Calculations on AsB4Bi3 (I-42m, tetragonal) with r2SCAN yield a cell volume per atom of 19 A^3/atom. Calculations on brownmillerite Fe2O5Sr2 (Ima2, orthorhombic) with r2SCAN+U yield a cell volume per atom of 14 A^3/atom. As measured, it has a volume of 13.57 Å³/atom (diffraction). Calculations on Pt3S4SeTe (Cm, monoclinic) with r2SCAN+D3(BJ) yield a cell volume per atom of 21 A^3/atom. Calculations on U2V2O11 (P21/c) with HSE06 yield a cell volume per atom of 17 A^3/atom. When it is measured, the volume is 15.70 Å³/atom (diffraction).